Formula & Symmetry & System & Functional & Remark & Result & experiment \\
\hline
Ga$_{3}$Al$_{3}$P$_{4}$N$_{2}$ & #156 & - & DFT (PBEsol) & - & min. optical phonon freq. at Γ (imag. as negative) 51.22 cm-1 & - \\
Tl$_{2}$YbCl$_{4}$ (thallium ytterbium chloride) & #139 & keeping the Cs$_{2}$YbCl$_{4}$ lattice & rMS-RPBEl & 4f levels left out & theoretical lowest direct bandgap 4.241 eV & - \\
Ba4BiOTe & Cmcm & - & r²SCAN+rVV10 & - & Re(ε) at 633 nm 7.8; absorptive part ε$_{2}$ of the complex permittivity for 633 nm light 2.7 & - \\
H$_{2}$AlBr$_{5}$ & #1 & - & PET-OMat-S+D3(BJ) (machine-learned potential) & without LO-TO splitting & ω$_{max}$(Γ) 2274 cm-1 & - \\
NaIn$_{7}$Te$_{4}$Se$_{16}$ & #82 & - & r²SCAN+rVV10 & the magnetic order is undecided & net spin moment 0.07 μB/atom & - \\
CaY2MgAu4 & R-3m & - & r2SCAN meta-GGA & - & shortest Mg–Au distance 2.94 Å; shortest Y–Au distance 2.95 Å; shortest Ca–Au distance 3.05 Å & - \\
BiPdTe & P213 & - & r²SCAN+rVV10 & - & Fermi-level DOS including spin-orbit effects 0.50 per eV per atom & - \\
Sm$_{2}$SeO$_{6}$ & #14 & - & r2SCAN meta-GGA & - & E$_{f}$ -2.50 eV/atom & - \\
Ba-Pt compound BaPt$_{5}$ & #191 & - & r2SCAN meta-GGA & - & Re(ε) at 633 nm -5.9; absorptive part ε$_{2}$ of the complex permittivity for 633 nm light 23 & - \\
V-Pd compound VPd$_{3}$ & #194 & - & r2SCAN meta-GGA & - & shortest Pd–Pd bond length 2.70 Å; shortest V–Pd distance 2.73 Å & - \\
NiGeO3 & R-3 & (0001) surface, 4.5 Å film & HSE06 hybrid DFT & - & E$_{vac}$ − E$_{VBM}$ 6.69 eV & - \\
La2ZnSi & P21/m & (010) surface, 4.1 Å film & HSE06 hybrid DFT & doubtful: it includes the strain energy of another functional's geometry & surface energy σ 0.90 J/m2 & - \\
Sr3Ru2O9 & P-1 & - & r2SCAN meta-GGA & - & E$_{f}$ -2.00 eV/atom & - \\
Cr$_{2}$F$_{7}$ (chromium fluoride) & #74 & - & r²SCAN+U & - & Cr 3d electron count per atom (filled states) 3.7; barycentre of the filled part of the Cr 3d band referenced to the valence band edge E$_{v}$ -2.94 eV; F 2p electron count per atom (filled states) 5.5; barycentre of the filled part of the F 2p band referenced to the valence band edge E$_{v}$ -3.66 eV & - \\
CoNiSi4 & P4/mmm & at 600 K & r2SCAN meta-GGA & - & median free path of the heat carriers 14 nm; median group velocity of heat-carrying phonons 4.0 km s⁻¹; median lifetime of the phonons responsible for heat conduction 3.6 ps & - \\
barium yttrium oxide (BaY$_{2}$O$_{4}$) & #62 & - & r2SCAN meta-GGA & no self-trapped carrier was found & self-trapping energy E$_{ST}$ for electrons 0.00 eV & - \\
PdPt6Zn5 & Immm & - & r2SCAN meta-GGA & metallic, and in good metals electrons carry most of the heat & Pugh ratio (K/G) 3.09; compressional wave velocity 4.31 km s⁻¹; shear sound velocity 2.05 km s⁻¹; average speed of sound 2.30 km s⁻¹; θ$_{Debye}$ 282 K; minimum lattice contribution to the thermal conductivity 0.79 W/m·K & - \\
Na$_{2}$Sn(C$_{2}$O$_{4}$)$_{2}$ & #15 & holes & r²SCAN + spin-orbit coupling & - & S at carrier concentration 1e+18 cm⁻³ and T = 300 K 741 uV/K; S at carrier concentration 1e+19 cm⁻³ and T = 300 K 542 uV/K; S at carrier concentration 1e+20 cm⁻³ and T = 300 K 344 uV/K; S at carrier concentration 1e+21 cm⁻³ and T = 300 K 143 uV/K & - \\
Mo-Ni compound MoNi$_{2}$ & #191 & (10$\bar{1}$0) facet, 10.5 Å thick film & r2SCAN meta-GGA & - & vacuum work function 4.85 eV & - \\
Ba$_{7}$Te$_{5}$Se & #63 & - & r²SCAN+rVV10 & - & theoretical band gap E$_{g}$ 0.00 eV & - \\
Na$_{2}$CdGe$_{2}$Se$_{6}$ & #9 & - & vdW-DF3-opt2 & - & volume per atom 27.4 Å^3/atom & volume 27.11 Å³/atom (296 K, diffraction) \\
KNaAg2Se2 & P-3m1 & - & r²SCAN+rVV10 shifted to the HSE06 gap & - & refractive index perpendicular to the c axis at 589 nm 2.83; refractive index along the c axis at 589 nm 2.39 & - \\
CsAg & Pm-3m & - & HSE06 hybrid DFT & - & theoretical band gap E$_{g}$ 0.00 eV & - \\
PrTeCl & #129 & - & HSE06 hybrid DFT & - & maximum spin magnetic moment on a single atom 1.917 μB & - \\